DFT results

C8H20CdI4N2 (space group P2/c) | r²SCAN+rVV10 | calculated bandgap energy: 3.6 eV
SrPbPCl (space group Pmm2, no. 25) | hybrid DFT (HSE06) | calculated bandgap energy: 1.0 eV
Zn2TeSe (space group P-4m2) | DD-RSH-CAM | calculated bandgap energy: 2.4 eV; vs expt.: ZnSe0.5Te0.5 (alloy, F-43m): band gap 2.12 eV
Pd3PbSnGe (space group Pnma, no. 62) | DFT (r2SCAN) | calculated bandgap energy: 0.0 eV
ordered In0.2Al0.8N (space group P21, no. 4) | hybrid DFT (HSE06) | calculated bandgap energy: 4.2 eV; vs expt.: In0.2Al0.8N (alloy, P63mc): band gap 4.24 eV (film, along c, 300 K, spectroscopic ellipsometry)
La3MnGa5O14 (space group P321, no. 150) | hybrid DFT (HSE06) | calculated bandgap energy: 4.2 eV
HfZr2Ru3 (space group P-3m1, no. 164) | r²SCAN+rVV10+SOC | calculated bandgap energy: 0.0 eV
C17H15NO4 (space group P1, no. 1), at 4.5 gigapascals | DD-RSH-CAM | calculated bandgap energy: 4.4 eV
MnPd2In (space group Fm-3m, no. 225), at 5 gigapascals | DFT-PBEsol | calculated bandgap energy: 0.0 eV
Ba4Sc7HfZr4AsS23 (space group P1) | DD-r²SCANH with spin-orbit coupling | calculated bandgap energy: 2.3 eV
Nb5Cr4Al (space group P4/mmm, no. 123) | hybrid DFT (HSE06) | calculated bandgap energy: 0.0 eV
Pr3Au3Bi4 (space group I-43d, no. 220) | DFT (r2SCAN) (remark: 4f levels left out) | calculated bandgap energy: 0.5 eV